{"compound": "ZrGa2Al6", "space_group": "C2/m", "method": "r2SCAN", "absorption of a small sphere in water (400 to 700 nm) [μm²/μm³]": 6.5, "absorption of a small sphere in water (700 to 1350 nm) [μm²/μm³]": 2.5}
{"compound": "RuSb4", "space_group": "C2/c", "method": "HSE06", "calculated band gap [eV]": 0.34}
{"compound": "HfAl2F8", "space_group": "C2/m", "system": "+2% biaxial strain parallel to (010)", "method": "GLLB-SC", "remark": "doubtful", "hole mass (harmonic mean over directions) [m_e]": 3.097}
{"compound": "Rb2Co3AcF12", "space_group": "R-3", "method": "r2SCAN+U", "formation energy [eV per atom]": -2.95}
{"compound": "LaY2TaO7", "space_group": "Cmcm", "method": "r2SCAN", "strongest Raman line [cm-1]": 356, "strongest Raman line percent of area": 22, "strongest Raman line efficiency [×10⁻⁹ per cm per sr]": 110, "total Raman efficiency [×10⁻⁹ per cm per sr]": 520, "mean electronic permittivity": 4.29}
{"compound": "Ho3GaS6", "space_group": "Cmc2_1", "method": "r2SCAN", "rms displacement along one axis at 0 K (Ho) [Å]": 0.035, "rms displacement along one axis at 0 K (Ga) [Å]": 0.042, "rms displacement along one axis at 0 K (S) [Å]": 0.050}
{"compound": "CuWO4", "space_group": "P-1", "system": "at 300 K", "method": "r2SCAN", "median speed (heat carriers along the worst direction) [km/s]": 1.5, "median lifetime (heat carriers along the worst direction) [ps]": 9.6}
{"compound": "WP2", "space_group": "Cmc21", "system": "+1% biaxial strain in the (001) plane", "expt.": "unstrained WP2 (Cmc21): volume = 14.64 Å³/atom (diffraction)", "method": "PBEsol", "volume [Å³ per atom]": 14.7}